Mg3HfPt12 (P4/mmm, no. 123) by r²SCAN => reflectance at 450 nm 65 %, reflectance at 550 nm 65 %, reflectance at 633 nm 54 %, reflectance at 650 nm 54 %
Cu3Ta4O12 (R32, no. 155) by r²SCAN => cell volume per atom 11.5 A^3/atom
Na4GaI5 (C2/m), (010) surface, 9.1 Å film by HISS => theoretical minimum direct energy gap 4.030 eV
Ba2YbReO6(111) (Fm-3m, no. 225), Yb termination above BaO3 by r²SCAN => E_vac − EF 2.44 eV
Ni6Si2B (P-62m, no. 189) by phonons alone in PBEsol, at 300 K => electronic mean free path ℓ at T = 300 K 5.3 nm
perovskite KMgF3 (Pm-3m) by r²SCAN => high-frequency dielectric constant 2.03, ε_ion 4.12, refractive index 1.42, birefringence Δn 0.000, sub-bandgap reflectance 0.031, electronic polarizability volume 3.84 Å³ per formula unit; vs lab value: electronic permittivity 2.04 (cubic perovskite), refractive index 1.404 (powder, at 589 nm, grain immersion)
MnIrGa (Pnma, no. 62) by r²SCAN => mean Bader atomic volume of manganese 10.7 Å³, mean Bader atomic volume of iridium 20.1 Å³, mean Bader atomic volume of gallium 11.6 Å³
Sc2ZrPd (P4/mmm, no. 123), (001)-plane biaxial strain: -1% by TASK => mean carrier speed at the Fermi energy 3.275 10⁵ m/s
a-In–Si–Mg–O (33.9 at.% In, 3.2 at.% Si, 2.8 at.% Mg and 60.1 at.% O) by r2SCAN+rVV10 (remark: a learned potential made the glass) => electronic dielectric constant 4.16, static dielectric constant 13.6
Nb4AlC3 (P63/mmc, no. 194) by rev-vdW-DF2 => elastic constant C33 350 GPa, elastic constant C44 164 GPa, elastic constant C66 152 GPa
Rb4KPu3O12 (I4/m, no. 87) by r2SCAN+U => Pu 5f orbital occupancy per atom 4.8, occupied Pu 5f band centre relative to the VBM -2.16 eV, O 2p orbital occupancy per atom 4.6, occupied O 2p band centre relative to the VBM -2.52 eV
ordered Na2Al0.5Ga0.5F5 (C2/m, no. 12) by HSE06+BSE => EB of the lowest-lying direct exciton 2.260 eV, spectral position of the lowest-energy bright exciton 6.431 eV, strong-absorption onset (α = 10 μm⁻¹) 6.315 eV, 589 nm reflectivity 2.982 %, refractive index n (λ = 589 nm) 1.417